DFT results

Within HSE06+D3, 1T-GeS2 (P-3m1) is found to have a V/N of 18.7 Å³/atom. In experiments on GeS2 (I-42d), the volume is 22.88 Å³/atom (diffraction).
ZrNbGe (P4/nmm, no. 129) was studied in DFT-PBEsol, where its V/N equals 18.2 Å³/atom.
Within DFT (LDA), YVB4 (P6/mmm) is found to have a V/N of 9.2 Å³/atom.
Within DFT-r2SCAN, Sc2MgTiB4N2 (P2/m, no. 10) is found to have a V/N of 10.0 Å³/atom.
LiCuHfBr6 (R3, no. 146) was studied in HSE06+D3(BJ), where its V/N equals 25.9 Å³/atom.
Within PET-MAD-S 1.6 (machine-learned potential), Ru3PdAl4 (Pmmm, no. 47) is found to have a V/N of 13.4 Å³/atom.
LaCuMgSe3 (P21/m) was studied in DFT-r2SCAN, where its V/N equals 23.0 Å³/atom.
Al2SbP (I-42d) was studied in HSE06+D3, where its V/N equals 23.6 Å³/atom.
Within PET-OMat-S (machine-learned potential), NaAgHgGeSSe3 (P1, no. 1) ((010)-plane biaxial strain: +1%) is found to have a V/N of 27.8 Å³/atom.
Ga2AlNP2 (Imm2, no. 44) ((001)-plane biaxial strain: -1%) was studied in N12, where its V/N equals 16.1 Å³/atom.
V3Te2 (I4/mmm, no. 139) was studied in r2SCAN+rVV10, where its V/N equals 19.8 Å³/atom.
GaBSi4P2 (I-4) was studied in r2SCAN+D3(BJ), where its V/N equals 17.4 Å³/atom.